Sn4Te3Se (Cmmm), holes by HSE06+SOC => highest power factor over relaxation time (with a coefficient of at least 100 microvolt per K, 600 K) 66 ×10¹⁰ W/(m K² s)
RbNa2Ag3P2 (R-3m), interstitial H by the study of a defect (r2SCAN+rVV10, against HSE06's band edges) => defect's formation energy in mid-gap, under the growth that favours it 1.32 eV
NaGeBiTe3 (P3m1, #156), uniaxial strain ∥ [0001]: +2% by HSE06 => calculated band gap 1.4 eV
SrTiIrGa (F-43m) by PBEsol => density 9.416 g/cm³, mean distance to the nearest neighbour 2.834 Å, lattice constant a 6.545 Å, mean distance from the Sr site to its 8 nearest neighbours 2.834 Å
WSc2Si2 (P4/mbm, #127) by r2SCAN => absorption of a small sphere in water (400 to 700 nm) 13 μm²/μm³, absorption of a small sphere in water (700 to 1350 nm) 6.3 μm²/μm³
ScRhCuMg (F-43m) by HSE06 => density of states within about 0.2 eV of the Fermi level 0.508 states/eV per atom, mean Fermi velocity 5.823 10⁵ m/s, shear modulus (Hill average) 33.67 GPa, Young's modulus (Hill average) 91.31 GPa, elastic constant C11 133.2 GPa, elastic constant C12 92.01 GPa
Gd2B5 (P2_1/c, #14) by r2SCAN => plasma frequency 1.46 eV, rms Fermi velocity 2.49 ×10⁵ m/s, resistivity times mean free path 62.3 ×10⁻¹⁶ Ω m², lowest plasma frequency 1.29 eV, highest plasma frequency 1.60 eV, resistivity times mean free path along best axis 52.7 ×10⁻¹⁶ Ω m²
Ag3Ba2Se2S2 (I4/mmm, #139) by r2SCAN+rVV10 => volume 25 Å³ per atom
AlCoNiCu (Pmmm) by HSE06 (remark: doubtful) => formation energy -0.3 eV per atom
AuInSnTe4 (I-4) by r2SCAN => formation energy -0.3 eV per atom
CdClI (P2_1/m, #11), sheet, 2-layer stack by HSE06+D3 => cleavage energy 0.1 J/m²
ordered Mg0.25Hg0.5Zn0.25Te (R3m, #160), R3m ordered phase, 10% dissimilar pairs by PBEsol => volume 33 Å³ per atom
Ba2Ge3Si (Fmmm) by r2SCAN => mean Bader charge (Ba) 1.24 e, mean Bader charge (Ge) -0.68 e, mean Bader charge (Si) -0.43 e
hcp ruthenium metal (P6_3/mmc, #194), uniaxial strain ∥ [11-20]: -1.5% by EAM (force field) => energy relative to the unstrained cell 4.436 meV/atom, uniaxial stress, positive in tension -6.825 GPa
Ba4SnTeBr2 (P2/m) by r2SCAN+rVV10 => resistivity times mean free path along worst axis 441 ×10⁻¹⁶ Ω m²
cubic stannous tungstate by r2SCANh => volume 17 Å³ per atom; vs experimental value: SnWO4 (Pnna): volume 13.65 Å³/atom (diffraction)
ordered Sn0.125Si0.875 (P-43m, #215) by r2SCAN+rVV10 => bulk modulus 88 GPa
HfPbSe3 (Amm2, #38) by r2SCAN => onset of strong absorption (10 per μm) 1.918 eV, reflectance at 589 nm 43.54 %, refractive index at 589 nm 4.551, extinction coefficient at 589 nm 1.195, refractive index at 193 nm 1.251
Ga3Pd2Zr2 (C2/m, #12) by r2SCAN => absorption of a small sphere in water (400 to 700 nm) 14 μm²/μm³, absorption of a small sphere in water (700 to 1350 nm) 4.1 μm²/μm³
C15 Al2Sc (Fd-3m, #227) by PBEsol => lattice constant a 7.529 Å; vs experimental value: a = 7.58 Å (powder XRD)
AlPdCa2 (R3m, #160) by r2SCAN+rVV10 => absorption of a small sphere in water (400 to 700 nm) 61 μm²/μm³, absorption of a small sphere in water (700 to 1350 nm) 7.3 μm²/μm³
Li4Er3TmS8 (R-3m) by r2SCAN => electrons per atom (filled shells, Er 5d) 1.9, electrons per atom (filled shells, Tm 5d) 1.8, electrons per atom (filled shells, S 3p) 4.9, band centre from the valence band top (filled shells, S 3p) -1.84 eV
Au2ScGe (Cmcm, #63) by r2SCAN => nearest neighbours (Au–Ge) 2.61 Å, nearest neighbours (Sc–Ge) 2.95 Å
lead zirconium oxide (Amm2, #38) by r2SCAN => electrons per atom (filled shells, O 2p) 4.9, band centre from the valence band top (filled shells, O 2p) -2.17 eV